Simulation summary

Fe<sub>2</sub>PdPt (#119) by PBEsol+SOC → net moment 1.6 μB per atom
Li<sub>5</sub>Fe<sub>4</sub>Si<sub>6</sub>O<sub>20</sub> (#1) by r2SCAN+U (remark: the magnetic order is undecided) → net moment 0.3 μB per atom
Rb3CePa2Te6 (C2/m) by r2SCAN+rVV10 → net moment 0.4 μB per atom
CrHfO<sub>5</sub> (#20) by r2SCAN+rVV10 → net moment 0.0 μB per atom
fct CoPt by DFT (r2SCAN) → net moment 1.2 μB per atom [measured: net moment 1.2 μB/atom]
Na4LiNi5O10 (C2/m) by r2SCAN+U → net moment 0.0 μB per atom
Na<sub>2</sub>CrH<sub>2</sub>F<sub>8</sub> (#12) by r2SCAN+U → net moment 0.2 μB per atom
Cu<sub>2</sub>Cr<sub>3</sub>SbSe<sub>8</sub> (#166), moments aligned ↑↑↓ by hybrid DFT (HSE06) → net moment 0.2 μB per atom
Cr<sub>3</sub>Tc<sub>2</sub>C<sub>4</sub> (#194) by DFT (r2SCAN) → net moment 0.0 μB per atom
LaSiO (#166) by DFT (LDA) → net moment 0.0 μB per atom
MnP-type ruthenium monophosphide by DFT (r2SCAN) → net moment 0.0 μB per atom
Ti<sub>2</sub>Mn<sub>2</sub>CoIrSi<sub>2</sub> (#115) by DFT (r2SCAN) → net moment 0.0 μB per atom